HSE06 gives Rb2MgH3F (Immm) a calculated electronic band gap of 4.4 eV.

HSE06 gives C11H16BrClNOPt (P-1) a calculated electronic band gap of 3.5 eV.

HSE06 predicts that KAg3Br6 (Cmmm) has a calculated electronic band gap of 0.0 eV.

HSE06 predicts that ScInN2 (R-3m) (at 2 GPa) has a calculated electronic band gap of 3.1 eV.

In the lab, PbCrO4 (P21/c) shows a band gap of 2.3 eV. PBEsol predicts that crocoite (lead chromate) has a calculated electronic band gap of 1.7 eV.

SCAN gives ScZr3O (Pm-3m) a calculated electronic band gap of 0.0 eV.

HSE06 predicts that a configurationally random alloy of TexSe1−xO3 (x = 0.875) (R-3c) has a calculated electronic band gap of 2.7 eV.

r²SCAN gives In2Ga4AlP7 (Imm2) (-1% uniaxial strain along [100]) a calculated electronic band gap of 1.7 eV.

As measured, Co(SCN)2 (C2/m) has a band gap of 3.2 eV (powder, diffuse reflectance). GW (G₀W₀@r2SCAN) gives Co(SCN)2 (C2/m) a calculated electronic band gap of 1.1 eV.

HSE06 predicts that BaNiCl6 (R-3m) (at 2 GPa) has a calculated electronic band gap of 0.9 eV.

HSE06 predicts that a Ti3InN(100) slab (C2/m) (17.7 Å film) has a calculated electronic band gap of 0.0 eV.

HSE06 predicts that CrMnP2 (Pmc21) has a calculated electronic band gap of 0.0 eV.

HSE06 predicts that CuMgPtO4 (Imma) has a calculated electronic band gap of 3.2 eV.

HSE06 gives Ba3CoSn2O9 (P-3m1) a calculated electronic band gap of 1.6 eV.

HSEsol gives a nanosheet of C3NH5I (on the lattice of C3NH5Br) a calculated electronic band gap of 4.7 eV.

r²SCAN gives Hf3Pd2Zn7 (R-3m) a calculated electronic band gap of 0.0 eV.

sX-LDA predicts that Hg2C (Fm-3m) has a calculated electronic band gap of 0.0 eV.

HSE06 predicts that Sr2IrNbO6 (C2/m) has a calculated electronic band gap of 2.7 eV.

HSE06 gives C15b MgSnCu4 a calculated electronic band gap of 0.0 eV.

HSE06 gives a Zr4NiCu(101) slab (P4/mcc) (4.0 Å film) a calculated electronic band gap of 0.0 eV.

HSE06+D3(BJ) predicts that Si2Sb2TeS5 (P1) has a calculated electronic band gap of 1.4 eV.

Experimentally, TaON (C2/m) has an optical gap of 2.15 eV (roughly, at an unstated temperature). GW (G₀W₀@r2SCAN) gives TaON (C2/m) a calculated electronic band gap of 3.5 eV.

r2SCAN+rVV10 predicts that Ti2SbSe2 (R-3m) has a calculated electronic band gap of 0.0 eV.

r²SCAN predicts that KAmO3 (Pm-3m) has a calculated electronic band gap of 1.1 eV.